crystal  case  lab value  functional  theoretical minimum vertical band gap [eV]
monoclinic wolframite NbScO4  (110) surface plane, 7.3 Å film  NbScO4 (P2/c): optical gap 4.8 eV (from a fit with excitons, not a Tauc plot, at room temperature, by diffuse reflectance, on a powder)  HSE12s  4.759